crystal; symmetry; case; theory; volume [Å³ per atom]; observed
Cu1 Mn4 Ru1; P4/nmm; -; r²SCAN; 13.6; -
Li3 O4 Ta1; Pnma; -; HSE; 11.7; Li3 O4 Ta1 (C2/c): volume 9.43 Å³/atom (293 K, diffraction)
Ra2GdBiO6; Fm-3m; -; r²SCAN; 16.7; -
Ge; -; -; r²SCAN; 22.9; volume 22.63 Å³/atom (diffraction)
Hf1 N4 Sc1 Ti2; P6₃/mmc; -; r²SCAN; 10.4; -
Li2ZnSiS4; Pmn21; -; r²SCAN; 19.3; -
ZnPo; P63mc; -; r2SCAN+rVV10; 31.1; ZnPo (F-43m): volume 31.39 Å³/atom (diffraction)
Na3 S3 Sb1; R3m; -; GGA-PBE; 28.3; -
Cs2AgYCl6; Fm-3m; -; r2SCAN+rVV10; 30.0; -
Fe1 Mn1 Ni2; Pmmm; -0.75% (010) biaxial strain; GGA-PBEsol; 10.7; -
Cr5 O16 V3; C2; -; r2SCAN+U; 9.7; -
Br5 V1; C2/m; -; r2SCAN+D4; 28.7; -